First-principles data

According to DFT-HSE06, Ga2Al2As3Bi in #42 has a computed lowest direct bandgap of 1.071 eV. According to DFT-HSE06, Mg5OSe4 in #71 has a computed lowest direct bandgap of 2.318 eV. According to DFT-HSE06, InAlB2N4 in #25 has a computed lowest direct bandgap of 3.632 eV. According to PBEsol+U, TiGeO4 in #65 (+1.5% strain along [001], no Poisson relaxation) has a computed lowest direct bandgap of 1.452 eV. According to DSH, NaYAs2O7 in #5 (uniaxially strained by -1% along [100]) has a computed lowest direct bandgap of 8.223 eV. According to DFT-HSE06, a (110) slab of Rb3BAs2 in #15 (13.0 Å thick) has a computed lowest direct bandgap of 1.762 eV. According to HSE06@PBE, 2H-LiTaS2 in #194 has a computed lowest direct bandgap of 2.130 eV. According to M06-SX, GaAl2N3 in P63mc (at 8 GPa) has a computed lowest direct bandgap of 5.323 eV. Experiment gives GaAl2N3 (alloy, P63mc) a band gap of 4.87 eV (film, optical transmittance and reflectance). At the DFT-PBEsol level, CuAgGeS2Te in #8 shows a computed lowest direct bandgap of 0.159 eV. At the DFT-HSE06 level, MgHg4Se5 in #160 shows a computed lowest direct bandgap of 0.248 eV. At the rVV10 level, C7H8P2O2 in P-1 shows a computed lowest direct bandgap of 1.114 eV. According to vdW-DF2, ScO2 (scandium dioxide) in #12 has a computed lowest direct bandgap of 3.242 eV. At the DD-RSH-CAM level, Pb2CdI6 in P-31m (-1.5% biaxial strain in the (0001) plane) shows a computed lowest direct bandgap of 3.875 eV. At the RS-DDH level, BaSrAu2S2Cl2 in P4mm shows a computed lowest direct bandgap of 1.641 eV. According to DFT-r2SCAN, Mg3Zn5O8 in #156 has a computed lowest direct bandgap of 1.832 eV. At the DFT-r2SCAN level, Pb6CdSnSe8 in P2/m (-1% uniaxial strain along [100]) shows a computed lowest direct bandgap of 0.330 eV. At the evGW@r²SCAN level, chalcopyrite cadmium germanium arsenide (under an applied pressure of 0.5 GPa) shows a computed lowest direct bandgap of 0.534 eV. In the lab, CdGeAs2 (I-42d) at ambient pressure shows a band gap of 0.53 eV. At the B3PW91 level, cubic BZO (+2% strain along [001], no Poisson relaxation) shows a computed lowest direct bandgap of 5.141 eV. Experimentally, unstrained BaZrO3 (cubic perovskite, Pm-3m) has a smallest direct gap of 4.86 eV (UV-visible transmittance). At the DD-PBE0 level, K5AuBr4 in #12 shows a computed lowest direct bandgap of 5.379 eV. At the DFT-HSE06 level, BaScCuSe3 in #63 (uniaxially strained by -3% along [100]) shows a computed lowest direct bandgap of 1.593 eV. At the HSEsol level, KNaMgCdBi2 in #25 shows a computed lowest direct bandgap of 0.162 eV. At the DFT-PBEsol level, Ag2B2SeTe3 in #5 (+3% biaxial strain parallel to (001), zero out-of-plane strain) shows a computed lowest direct bandgap of 0.983 eV. At the GAM level, a (001) film of HfSnO4 (about 10 Å thick (on the ordered crystal's own axes), with S for the outermost O) shows a computed lowest direct bandgap of 1.277 eV. According to DFT-HSE06, K2CaTa2O7 in #139 has a computed lowest direct bandgap of 4.049 eV.